{"compound": "CaZnOSe", "space_group": "Cmc21", "method": "DFT-r2SCAN", "Zn NQCC (absolute value) [MHz]": 20.1, "highest ν_NQR(Zn) [MHz]": 5.82, "zz component of the O electric-field-gradient tensor in its principal axis system [×10²¹ V/m²]": 5.66, "quadrupole asymmetry parameter for oxygen": 0.68, "O NQCC (absolute value) [MHz]": 3.50, "highest ν_NQR(O) [MHz]": 0.977}
{"compound": "PtAg2Au9", "space_group": "P4/mmm", "method": "DFT-r2SCAN", "ΔHf [eV atom⁻¹]": -0.03}
{"compound": "MgY3Rh3Zn2", "space_group": "Amm2", "method": "WC", "remark": "doubtful: it includes the strain energy of another functional's geometry", "ΔHf [eV atom⁻¹]": -0.69}
{"compound": "Ba2Pd4AgBi3", "space_group": "P-4m2", "method": "r2SCAN+rVV10", "lightness (L*)": 73, "a* value": 1, "CIELAB b*": 10, "metric chroma C*ab": 10}
{"compound": "K3Mg2US6", "space_group": "C2/m", "method": "DFT-HSE06", "theoretical minimum vertical gap between the valence and conduction bands [eV]": 2.94}
{"compound": "RhSF", "space_group": "P3m1", "system": "N dopant on a S site", "method": "r2SCAN+rVV10 with HSE06 band edges", "(+/0) defect level above the top of the valence band [eV]": 0.63, "(+/0) defect level below the bottom of the conduction band [eV]": 1.42, "(0/-) defect level above the top of the valence band [eV]": 1.59, "(0/-) defect level below the bottom of the conduction band [eV]": 0.46}
{"compound": "WTi2VC4", "space_group": "Pmm2", "method": "DFT-PBEsol", "lowest Γ-point phonon frequency excluding acoustic modes (imaginary reported as negative) [cm⁻¹]": -68.89}
{"compound": "MgHf3Pd4", "space_group": "P4/mmm", "method": "DFT-r2SCAN", "theoretical band gap [eV]": 0.00}
{"compound": "MnFe(PO4)2", "space_group": "P21/m", "method": "r2SCAN+U", "electron occupation of the 3d subshell per manganese atom": 4.9, "occupied Mn 3d band centre relative to the VBM [eV]": -3.46, "electron occupation of the 3d subshell per iron atom": 5.6, "occupied Fe 3d band centre relative to the VBM [eV]": -6.06, "electron occupation of the 3p subshell per phosphorus atom": 1.0, "occupied P 3p band centre relative to the VBM [eV]": -5.56}
{"compound": "SiO2(amorphous)/HfO2(largely crystalline) with a layer of 75% Ti–25% Dy mixed oxide", "method": "DFT-r2SCAN", "remark": "a learned potential made the glass", "Vth shift [V]": -0.011, "increase in total thickness (Δd) [angstrom]": 2.475, "per-cation energy referenced to the corresponding crystalline oxide [eV]": 0.060}
{"compound": "HfNi2Si2", "space_group": "I4/mmm", "method": "DFT-HSE06", "lowest Γ-point phonon frequency excluding acoustic modes (imaginary reported as negative) [cm⁻¹]": 142.4}
{"compound": "Sr3MgV2O9", "space_group": "P-3m1", "method": "DFT-HSE06", "theoretical minimum vertical gap between the valence and conduction bands [eV]": 2.72, "theoretical band gap including spin-orbit coupling [eV]": 2.58}
{"compound": "Ba2LaTaO6", "space_group": "C2/m", "system": "K dopant on a Ba site", "method": "r2SCAN with HSE06 band edges", "(+/0) defect level above the top of the valence band [eV]": 0.81, "(+/0) defect level below the bottom of the conduction band [eV]": 4.29, "(0/-) defect level above the top of the valence band [eV]": 0.91, "(0/-) defect level below the bottom of the conduction band [eV]": 4.19}
{"compound": "Sr2RhPdBi4", "space_group": "Amm2", "method": "r2SCAN+rVV10", "average QTAIM charge of Sr [e]": 1.43, "average QTAIM charge of Rh [e]": -0.79, "average QTAIM charge of Pd [e]": -0.73, "average QTAIM charge of Bi [e]": -0.33}
{"compound": "La2IrAu3Ga4", "space_group": "P-4m2", "method": "DFT-r2SCAN", "ε2^inter(0.5 eV)": 91, "ε2^inter(0.75 eV)": 61, "ε2^inter(1 eV)": 35, "ε2^inter(1.25 eV)": 25, "ε2^inter(1.5 eV)": 19, "ε2^inter(2 eV)": 18}
{"compound": "ordered Sn0.2Ge0.7Si0.1", "space_group": "Imm2", "method": "DFT-r2SCAN", "lattice parameter a [angstrom]": 4.117, "cell parameter along the b axis [angstrom]": 20.61, "cell length c [angstrom]": 5.846, "mass per unit volume [g/cm3]": 5.182, "⟨dNN⟩ [angstrom]": 2.486, "mean nearest-neighbour (NN) distance of tin for a coordination number of 4 [angstrom]": 2.613}
{"compound": "Fr3NbF7", "space_group": "Cm", "method": "DFT-r2SCAN", "density-of-states mass of conduction electrons [m0]": 19, "conduction band effective density of states Nc at room temperature [cm⁻³]": 2.1e+21, "energy offset of the next same-spin conduction band [eV]": 0.36, "exchange splitting between the conduction band minima of the two spin channels [eV]": 0.44, "mh* (DOS) [m0]": 14, "effective density of states at the valence band edge at room temperature [cm⁻³]": 1.3e+21}
{"compound": "ordered GeTe0.875Se0.125", "space_group": "R3m", "method": "r2SCAN+rVV10", "distance between the nearest germanium and selenium atoms [angstrom]": 2.62, "distance between the nearest germanium and tellurium atoms [angstrom]": 2.79}
{"compound": "Ti4CN3", "space_group": "Pm-3m", "method": "DFT-r2SCAN", "√⟨u²⟩ per Cartesian component for Ti at 298 K [angstrom]": 0.056, "√⟨u²⟩ per Cartesian component for C at 298 K [angstrom]": 0.056, "√⟨u²⟩ per Cartesian component for N at 298 K [angstrom]": 0.057}
{"compound": "TiSe", "space_group": "P-6m2", "method": "CHGNet 0.3.0 (machine-learned potential)", "remark": "without LO-TO splitting", "ω_max(Γ) [cm⁻¹]": 212}
{"compound": "Ca3Bi2", "space_group": "P-3m1", "system": "calculated at 300 K", "method": "r2SCAN+rVV10", "50% thermal conductivity accumulation frequency at 100 nm grain size [cm⁻¹]": 37, "90% thermal conductivity accumulation frequency at 100 nm grain size [cm⁻¹]": 119}
{"compound": "La4RuZn", "space_group": "F-43m", "method": "DFT-r2SCAN", "volume-normalised absorption cross-section of a small spherical particle in water over 400–700 nm [μm²/μm³]": 16, "volume-normalised absorption cross-section of a small spherical particle in water over 700–1350 nm [μm²/μm³]": 3.8}
{"compound": "Ca2BiScO6", "space_group": "P21/c", "system": "electrons in the conduction band", "method": "HSE06 + spin-orbit coupling", "Seebeck coefficient S at room temperature and doping concentration 1e+18 cm⁻³ [μV/K]": -461, "Seebeck coefficient S at room temperature and doping concentration 1e+19 cm⁻³ [μV/K]": -268, "Seebeck coefficient S at room temperature and doping concentration 1e+20 cm⁻³ [μV/K]": -118, "Seebeck coefficient S at room temperature and doping concentration 1e+21 cm⁻³ [μV/K]": -52}
{"compound": "Mg2CoCr3S8", "space_group": "R-3m", "method": "DFT-r2SCAN", "F_vib(50 K) [meV per atom]": 48, "F_vib(100 K) [meV per atom]": 47, "F_vib(200 K) [meV per atom]": 37, "F_vib(298 K) [meV per atom]": 17, "F_vib(600 K) [meV per atom]": -82, "F_vib(1000 K) [meV per atom]": -272}
{"compound": "C8H14CdO12", "space_group": "P-1", "method": "r2SCAN + spin-orbit coupling", "SOC-induced valence-band spin splitting [meV]": 0.00, "valence-band spin-splitting strength αv [eV Å]": 0.00, "energy separation of the spin-split conduction bands [meV]": 0.00, "spin-splitting coefficient αCB [eV Å]": 0.00}
{"compound": "RbOsCl2F6", "space_group": "Pmmn", "method": "r2SCAN+rVV10", "net magnetic moment μ [μ_B/atom]": 0.00}
{"compound": "LaRh2Sn2", "space_group": "I4/mmm", "method": "DFT-r2SCAN", "lightness (L*)": 75, "a* value": -6, "CIELAB b*": 9, "metric chroma C*ab": 10}
{"compound": "SrMgGe", "space_group": "Pnma", "method": "r2SCAN shifted to the HSE06 gap", "theoretical E_onset − Eg [eV]": 0.45, "lowest photon energy with direct absorption coefficient α_dir ≥ 10 μm⁻¹ [eV]": 1.50, "589 nm absorption coefficient due to k-conserving transitions [per μm]": 55, "η_max of an ideal 0.5 μm thick solar cell (direct transitions only) [%]": 7.7}
{"compound": "Pr3Ni", "space_group": "Pnma", "method": "DFT-r2SCAN", "mean atomic volume [Å3/atom]": 29.6}
{"compound": "ordered In0.6Al0.4As0.2Sb0.8", "space_group": "R3m", "method": "DFT-PBEsol", "remark": "without LO-TO splitting", "ω_max(Γ) [cm⁻¹]": 345}
{"compound": "Th3P4-type La3Se4", "method": "vdW-DF2", "ΔHf [eV atom⁻¹]": -2.05, "measured": "formation enthalpy -1340 kJ/mol (298 K)"}
{"compound": "beta-K2Hg3Ge2S8", "method": "r2SCAN and r2SCAN+rVV10", "max. EO coefficient rij [pm/V]": 8.54, "maximum electro-optic figure of merit n³r [pm/V]": 97.2, "maximum n³r/ε with ε along the applied field [pm/V]": 9.07}